{"formula": "Rb3PS4", "sg": "Pnma", "xc": "r2SCAN+rVV10", "cell volume per atom [A^3/atom]": 29}
{"formula": "TiMnPt2Ga2", "sg": "P-3m1", "xc": "DFT-r2SCAN", "L* value": 76, "a*": 2, "b* value": 5, "CIELAB chroma": 5}
{"formula": "molybdenum dinitride (10-10)", "sg": "P63/mmc", "case": "Mo-terminated, with 4 N beneath", "xc": "DFT-r2SCAN", "work function [eV]": 4.0}
{"formula": "monoclinic hafnium oxide", "case": "F at an interstitial site", "xc": "PBE0", "remark": "the host may rearrange around F_i(0); F_i can rearrange into a lower defect", "E(−1/0) - E_VBM [eV]": 1.66}
{"formula": "Cu2GeS2Se", "sg": "Imm2", "case": "ε_biax = +0.5% in the (001) plane", "xc": "DFT-HSE06", "cell volume per atom [A^3/atom]": 20}
{"formula": "NdBi2O4Cl", "sg": "P4/mmm", "case": "carriers: electrons", "xc": "DFT-HSE06", "remark": "without spin-orbit coupling", "smallest vertical energy difference, up to 5 eV, between the electron band and the next band near the conduction band edge in HSE06 [eV]": 2.31}
{"formula": "Rb2U3ZrO12", "sg": "R-3m", "xc": "DFT-r2SCAN", "E_hull [meV atom⁻¹]": 44, "E_coh [eV/atom]": 6.38, "calculated density [g cm⁻³]": 5.79, "formation enthalpy with spin-orbit coupling [eV/atom]": -3.216}
{"formula": "CaMnAsH", "sg": "P4/nmm", "xc": "DFT (LDA)", "net magnetization [μ_B/atom]": 0.4}
{"formula": "Zr2Ti2GeSi (100)", "sg": "P4mm", "case": "ZrTiSi-terminated, with ZrTiGe beneath", "xc": "DFT-r2SCAN", "work function [eV]": 3.8}
{"formula": "NiTi", "sg": "P31m", "case": "-2% [0001] uniaxial strain", "xc": "DFT-r2SCAN", "remark": "doubtful: the average over energy may be far from the value at the Fermi level itself, and can even change the other way", "DOS within ~0.4 eV of EF [states/eV per atom]": 0.937}
{"formula": "NdPd2Si2", "sg": "I4/mmm", "xc": "DFT-r2SCAN", "real permittivity ε′ at 633 nm": -4.2, "Im(ε) at 633 nm": 9.2}
{"formula": "Ni2In", "sg": "Fd-3m", "xc": "DFT (LDA)", "cell volume per atom [A^3/atom]": 13, "experimental value": "Ni2In (P63/mmc): volume 12.97 Å³/atom (diffraction)"}
{"formula": "strontium chromite", "sg": "P21/m", "xc": "r2SCAN+U", "E_form [eV/atom]": -2.6}
{"formula": "Zr2Co3Zn", "sg": "R-3m", "xc": "DFT-r2SCAN", "dNN(Co–Co) [angstrom]": 2.46, "dNN(Co–Zn) [angstrom]": 2.54, "dNN(Zr–Co) [angstrom]": 2.87}
{"formula": "Sn5S2SeTe2", "sg": "C2/m", "case": "lattice fixed to that of Pb5S2SeTe2", "xc": "OFR2", "remark": "doubtful: the gap is so narrow that the bands may be crossed or inverted", "calculated minimum direct band gap [eV]": 0.130}
{"formula": "Mg2Rh2In3", "sg": "C2/m", "xc": "DFT-r2SCAN", "ρλ along the worst axis [×10⁻¹⁶ Ω m²]": 26.8}